Y3CTe2 (space group Immm) | r2SCAN+rVV10 | average volume per atom: 24.6 A^3/atom
CsAgLi2Sn2S4 (space group Cm) | HSE | average volume per atom: 30.5 A^3/atom
Zn6Se2Te3S (space group C2) | r²SCAN | average volume per atom: 21.3 A^3/atom
Cs2GeICl3 (space group #62) | r2SCAN+rVV10 | average volume per atom: 37.2 A^3/atom
cesium mercury chloride Cs3HgCl5 (space group #62) | r2SCAN+rVV10 | average volume per atom: 34.8 A^3/atom
La2GaTe (space group Cmcm) | PET-MAD-S 1.6 (machine-learned potential) | average volume per atom: 31.3 A^3/atom
KTlCdGeTe4 (space group #23) | r2SCAN+rVV10 | average volume per atom: 31.9 A^3/atom
3R-WS2 (space group #160), uniaxial strain ε = -1.2% along [1-100] | r2SCAN+D3(BJ) | average volume per atom: 17.8 A^3/atom [measured: unstrained WS2 (R3m): volume = 17.74 Å³/atom (diffraction)]
lead tin oxide PbSnO4 (space group #65) | r²SCAN | average volume per atom: 13.1 A^3/atom
Pb2Mg2STe2Se (space group #38) | HSE | average volume per atom: 29.3 A^3/atom
YNi2Sn intermetallic (space group #194) | r²SCAN | average volume per atom: 17.6 A^3/atom
barium lanthanum nickel oxide BaLa2NiO5 (space group #71) | r2SCAN+U | average volume per atom: 15.5 A^3/atom